First-principles data

- BaAu2SnTe4 [C2221]: a fit to the RPA's screening (on r²SCAN's bands) range-separation parameter 1.14 Å⁻¹
- aragonite-type barium carbonate, (001) surface, terminated by Ba over O: r²SCAN energy of occupied surface states above the valence band maximum 0.23 eV, isotropic surface stress f (tensile positive) 0.3 N/m
- ordered Cs$_{0.5}$Rb$_{1.5}$MgPb [Pm]: r²SCAN formation energy relative to the convex hull 3 meV atom⁻¹, E$_{coh}$ 1.73 eV/atom, density ρ 3.89 g cm⁻³, formation energy with SOC -0.248 eV/atom
- Y3Ga3Al [C2/m]: r²SCAN elastic constant C$_{46}$ 0.1 GPa
- alpha-Sr$_{2}$VO$_{4}$: GW (G0W0 from r²SCAN) calculated minimum direct band gap 1.57 eV, calculated E$_{g}$ (with SOC) 1.36 eV, Z factor at the valence band edge 0.70, CBM quasiparticle weight Z 0.70 [experiment: Sr2VO4 (I4/mmm): band gap 0.2 eV (film, optical conductivity)]
- Sr$_{2}$NiAsO$_{6}$ [Fm-3m]: r²SCAN+U intensity reflection coefficient at 450 nm 7 %, intensity reflection coefficient at 550 nm 7 %, intensity reflection coefficient at 633 nm 5 %, intensity reflection coefficient at 650 nm 4 %
- Ca$_{2}$Ni$_{3}$RhP$_{4}$ [P-4m2]: r²SCAN volume 14.7 Å³/atom
- Ta$_{2}$Cu [I4/mmm]: r²SCAN N(E$_{F}$) with SOC 0.73 per eV per atom, cohesive energy E$_{c}$ including the spin-orbit interaction 6.23 eV/atom
- Ir$_{3}$Pt [P4/mmm]: r²SCAN formation enthalpy 0.04 eV/atom
- AlTaO$_{4}$ (aluminum tantalate) [I4$_{1}$md], Ta vacancy: r²SCAN with HSE06 band edges (remark: further charges may be stable) unpaired-spin count for q = -5 0.00
- C9H9Cl2N3O3S [P-1]: HSE06 calculated minimum direct band gap 5.03 eV, calculated E$_{g}$ (with SOC) 5.00 eV
- NaGaAs [C2/m], biaxial ε$_{∥}$ = -3%, (001) plane: B3LYP minimum optical phonon frequency ω$_{min}$ at the Γ point (imaginary modes negative) 81.28 1/cm
- glassy Al-Ti-La-O (cation ratio Al:Ti:La = 35:35:30): r²SCAN with HSE06's shift (remark: a learned potential made the glass) calculated Tauc bandgap E$_{g}$ 4.535 eV, index of refraction at 633 nm 2.012
- Sr$_{2}$IrPtCN [F222]: HSE06 calculated energy band gap 0.00 eV
- Y$_{4}$ScZn$_{5}$ [P4/mmm]: r²SCAN bare conduction-electron plasma energy E$_{p}$ 3.86 eV, lowest unscreened intraband plasma energy over electric-field directions 3.08 eV, lowest plasmon energy 12.85 eV, α$_{s}$ (opaque sample) 48 %, T$_{lum}$ (film thickness 10 nm) 27 %, width of the hyperbolic region 0.00 eV
- Cs$_{4}$ZnSb$_{2}$ [R-3m]: r²SCAN+rVV10 volume 51.5 Å³/atom